1. BaCu₄As₂ in Cmmm: r²SCAN plasma frequency 4.27 eV, rms electron group velocity at E_F 5.71 ×10⁵ m/s, product of resistivity and mean free path 16.4 ×10⁻¹⁶ Ω m², minimum unscreened plasma frequency 2.75 eV, largest principal plasma frequency 5.05 eV, ρ × λ (best axis) 11.9 ×10⁻¹⁶ Ω m²
2. Nb₂Sn₃S₆Se₄ in Cm, two-dimensional (2D) nanosheet, 2-layer slab: rVV10 (remark: doubtful) surface ionisation energy 5.8 eV
3. monazite-type CaSO₄, conduction electrons: r2SCAN with spin–orbit coupling thermopower at 600 K for a doping level of 1e+18 cm⁻³ -501 uV/K, thermopower at 600 K for a doping level of 1e+19 cm⁻³ -306 uV/K, thermopower at 600 K for a doping level of 1e+20 cm⁻³ -132 uV/K, thermopower at 600 K for a doping level of 1e+21 cm⁻³ -50 uV/K
4. Fe₂RhPdAl₄ in R3̄m: r2SCAN+rVV10 calculated bandgap 0.0 eV
5. Sr₄IrGa₃ in Pmm2: r²SCAN calculated bandgap 0.0 eV
6. Eu₅O₄(SeO₃)₂I₃ in C2/m: r²SCAN average net Bader charge per Eu atom 2.04 e, average net Bader charge per Se atom 2.07 e, average net Bader charge per I atom -0.57 e, average net Bader charge per O atom -1.26 e
7. Sr₂ZnF₆ in I4/mmm: r²SCAN 50th-percentile optical transition energy 14.24 eV
8. La₂Pt₃Sb in Fmmm: r²SCAN C_abs/V of a small sphere in water (400–700 nm) 15 μm²/μm³, C_abs/V of a small sphere in water (700–1350 nm) 4.5 μm²/μm³
9. CO2 in P42/mnm: PBEsol+D3 V/N 13 A^3/atom [expt.: CO2 (Pa-3): volume 14.82 Å³/atom (150 K, diffraction)]
10. C₂₄H₂₀N₂O₁₀Pb₂ in P1̄: r2SCAN+rVV10 average net Bader charge per N atom -1.28 e, average net Bader charge per H atom 0.17 e, average net Bader charge per Pb atom 1.49 e, average net Bader charge per C atom 0.36 e, average net Bader charge per O atom -1.25 e
11. PtNiCuAl₃ in P4mm: optB88-vdW V/N 13 A^3/atom
12. CdS in R3m: r2SCAN with spin–orbit coupling magnitude of the valence-band spin splitting 0.00 meV, spin splitting of the conduction band 0.00 meV
13. BaNi₂Cu in R3m: r²SCAN Curie temperature T_C 84 K
14. InGa₂Al₂As₅ in I4̄m2, uniaxial [110] strain of +3%: SevenNet-0 (machine-learned potential) (remark: without LO-TO splitting) highest-frequency Γ mode without LO–TO splitting 322 1/cm
15. open-framework Si (Si24), (010) surface plane, terminated by half a layer of Si, with Si and Si beneath, from the bulk band edges: r²SCAN surface ionisation energy 4.6 eV [expt.: Si (Fd-3m): surface ionisation energy 5.17 eV]
16. LaMg9Ag3 in C2/m: r²SCAN average net Bader charge per La atom 1.07 e, average net Bader charge per Mg atom 0.99 e, average net Bader charge per Ag atom -3.25 e